Nb2O8ZnZr in P2 was studied in DFT (r2SCAN), where its elastic modulus c11 equals 278 GPa, its elastic modulus c12 equals 131 GPa, its elastic modulus c13 equals 149 GPa, its elastic modulus c22 equals 210 GPa, its elastic modulus c23 equals 98.6 GPa and its elastic modulus c33 equals 290 GPa.
amorphous Hf60Al20Zr14Si6 oxynitride with 49% N was studied in r²SCAN+rVV10 (remark: a learned potential made the glass), where its harmonic phonon specific heat at 500 K equals 0.367 J/(g K) and its harmonic phonon specific heat at 600 K equals 0.381 J/(g K).
In the lab, Se2Ta (P63/mmc) shows a work function of 5.5 eV (film, 4 layers, in-situ ultraviolet photoemission). A nanosheet of 4Ha-Se2Ta (1 layer) was studied in DFT (LDA), where its WF equals 5.82 eV.
Within DFT (r2SCAN), Sn3Y2Zn6 in P-62m is found to have a distance between nearest zinc atoms of 2.49 Å, a Zn–Sn nearest-neighbor distance of 2.65 Å and an Y–Sn nearest-neighbor distance of 3.20 Å.
Experimentally, FeBr2 (P-3m1) has a bulk modulus of 21.7 GPa. FeBr2 in C2/m was studied in r²SCAN+U+rVV10, where its linear pressure coefficient of E_g equals -55.3 meV/GPa, its calculated band gap volume deformation potential equals 1.17 eV, its calculated dE_g^dir/d ln V equals 1.03 eV, its d ln M/d ln V equals 0.02 and its incompressibility K equals 21.1 GPa.
The Mg(Ba) defect in norsethite BaC2MgO6 in R-3c (in the growth that favours it most) was studied in r²SCAN with HSE06 band edges (remark: further charges may be stable), where its formation energy (E_F = E_g/2) equals 1.90 eV.
Ba2PbRuS6 in P4/mmm (at 1 GPa) was studied in PBEsol+DMFT, where its largest screened d-shell local moment in the paramagnetic phase equals 1.790 Bohr magnetons and its max. d-shell μ_inst equals 2.222 Bohr magnetons.
Within hybrid DFT (HSE06), Cd3Zn2S4Se in R3m is found to have a lowest zone-center optical phonon frequency (negative if imaginary) of 29.41 cm^-1.
A configurationally random alloy of YCrxP1−xO4 (x = 0.25) in I41/amd was studied in hybrid DFT (HSE06), where its calculated VBM–CBM gap equals 2.43 eV.
Within r²SCAN+U+rVV10, Br8Co2KRb in P1 is found to have a ΔE to next VB (same spin) of 0.01 eV.
Within hybrid DFT (HSE06), CaLa2Ir in R3m is found to have a lowest zone-center optical phonon frequency (negative if imaginary) of 49.26 cm^-1.
A vanadium-for-copper substitution in Al2Cu2S3Te in C2 was studied in r²SCAN with HSE06 band edges, where its number of singly occupied orbitals in the +2 charge state equals 2, its number of singly occupied orbitals in the +1 charge state equals 3, its number of singly occupied orbitals in the 0 charge state equals 4 and its number of singly occupied orbitals in the -1 charge state equals 3.